First-principles data

r2SCAN gives Ag2 Ba1 Li4 in No. 136 an interband ε2 (0.5 eV) of 82, an interband ε2 (0.75 eV) of 52, an interband ε2 (1 eV) of 29, an interband ε2 (1.25 eV) of 17, an interband ε2 (1.5 eV) of 12 and an interband ε2 (2 eV) of 4.8. HSE06 predicts that Ca1 Cs1 Mg1 Rb1 Sb2 in No. 6 (periodic 2/2 multilayer) has a volume of 38.9 Å³/atom. r2SCAN gives Ag2 Au2 Mg1 in No. 12 (remark: metallic, and in good metals electrons carry most of the heat) a bulk over shear modulus of 3.43, a longitudinal sound speed of 3.55 km/s, a transverse sound speed of 1.63 km/s, a mean sound speed of 1.83 km/s, a Debye temperature of 211 K and a minimum lattice thermal conductivity of 0.56 W/(m K). r2SCAN predicts that Mg4 O5 Ta1 in No. 87 has a lowest optical phonon at the zone centre (negative if imaginary) of 162.9 cm⁻¹. r2SCAN gives Ba4BiI5 in Immm (+3.38% shear strain between [010] and [001]) a mean electron effective mass of 0.44 m_e. r2SCAN gives Hf4PtGa in P4/mcc a nearest neighbours (Ga–Ga) of 2.69 Å, a nearest neighbours (Pt–Pt) of 2.69 Å and a nearest neighbours (Hf–Pt) of 2.83 Å. HSE06 predicts that a neutral native B interstitial (B_i) in B1 Ni2 in No. 62 (periodic cell with 24 atoms) has a density of states within about 0.4 eV of the Fermi level of 0.288 states/eV per atom. r2SCAN+U+rVV10 predicts that Br1 Cl6 Cs2 Mo1 in No. 2 has a magnetisation of 0.037 T. r2SCAN+rVV10 gives I4/mcm Ir3Si(101) on P63/mmc Ti2AlC(0001) a work of separation of 6.28 J/m², a shortest distance across of 2.43 Å and a contact potential of 0.36 eV. r2SCAN predicts that Ba5 F2 Hf1 N4 in No. 38 has a strongest Raman line of 139 cm-1, a strongest Raman line percent of area of 28, a strongest Raman line efficiency of 1600 ×10⁻⁹ per cm per sr, a total Raman efficiency of 5700 ×10⁻⁹ per cm per sr and a mean electronic permittivity of 5.40. r2SCAN+U shifted to the HSE06 gap predicts that RaLuFe4O7 in P1 has a refractive index at 589 nm (nearly perpendicular to the bc plane) of 2.17, a refractive index at 589 nm (at 18° from b) of 2.21 and a refractive index at 589 nm (at 47° from c) of 2.44. HSE06 gives Cr1 Ga1 Mg2 N4 in No. 31 a theoretical band gap of 1.94 eV. r2SCAN gives Ba1 Ho2 O5 Zn1 in No. 62 a mean longitudinal polar phonon of 60 meV. r2SCAN with HSE06 band edges gives a vacancy on the Lu sublattice (V_Lu) in Lu2 O7 Sn2 in No. 227 (optimal growth conditions for forming the defect) a formation energy with Fermi level in mid gap of 2.94 eV. HSE06 predicts that NaSnP in P63mc has a theoretical least direct gap of 1.80 eV, a theoretical band gap with spin-orbit coupling of 1.04 eV and a theoretical least direct gap with spin-orbit coupling of 1.79 eV. In experiments on NaSnP (P63mc), the optical gap is 0.95 eV (from a Tauc plot for an indirect gap, at an unstated temperature, by diffuse reflectance). PBEsol gives Cs1 F6 La1 Pb1 in No. 159 (P3 chemical order, 100% hetero-pairs) (remark: doubtful) a hole mass (harmonic mean over directions) of 8.482 m_e. revM11 predicts that Be3 Mg1 Po4 in No. 215 has a theoretical band gap of 5.83 eV. r2SCAN predicts that Li4CuAl3O8 in R-3m has a hole mass (in the ab plane) of 1.4 m_e and a hole mass (along c) of 2.9 m_e. r2SCAN+rVV10 predicts that Br5 Cd1 K2 Rb1 in No. 140 has a field gradient Vzz (Rb) of -1.33 ×10²¹ V/m², a field gradient's asymmetry (Rb) of 0.00, a quadrupole coupling size (Rb) of 4.28 MHz, a highest NQR line (Rb) of 2.14 MHz, a field gradient Vzz (K) of -1.62 ×10²¹ V/m² and a field gradient's asymmetry (K) of 0.25. r2SCAN shifted to the HSE06 gap predicts that Ca1 F6 Ge1 in No. 149 has a refractive index at long wavelengths of 1.41, an electronic permittivity of 1.99, a refractive index at 589 nm of 1.42, a birefringence at long wavelengths of 0.007, a birefringence at 589 nm of 0.007 and a Abbe number of 110. r2SCAN gives Au1 In2 Pd1 Sr1 in No. 129 a colour CIELAB (L*) of 86, a colour CIELAB (a*) of 0.00, a colour CIELAB (b*) of 10 and a colour CIELAB (C*) of 10. r2SCAN predicts that La2 Pt1 Si2(1 0 0) in No. 12 has a work function of 2.70 eV. r2SCAN gives Ca5 O6 Pd1 in No. 12 a largest spin moment within a sphere of 1.24 μB. r2SCAN predicts that Au2ZrAl in Fm-3m has a bulk modulus of 151 GPa.